{"compound": "ordered Sc0.5Al0.5N", "space_group": "P-4m2", "system": "-0.8% biaxial strain in the (001) plane", "method": "DFT (PBE)", "volume [Å³/atom]": 12.5}
{"compound": "Al2SnO4", "space_group": "Ama2", "method": "HSE06 hybrid DFT", "calculated band gap [eV]": 4.68}
{"compound": "Li2Se", "space_group": "P4/nmm", "experiment": "Li2Se (Fm-3m): volume 18.05 Å³/atom (diffraction), formation enthalpy -96 kcal/mol (298 K)", "method": "a learned potential, on a structure that the potential relaxed and DFT didn't", "volume by a learned potential, on a structure that it relaxed and DFT didn't [Å³ per atom]": 17.13, "formation energy by a learned potential, on a structure that it relaxed and DFT didn't [eV per atom]": -1.416, "energy above rivals by a learned potential, on a structure that it relaxed and DFT didn't [meV per atom]": 48}
{"compound": "Ba2FeO3", "space_group": "P-3m1", "method": "r2SCAN+U", "density [g/cm³]": 6.27, "energy above competing phases [meV/atom]": 287}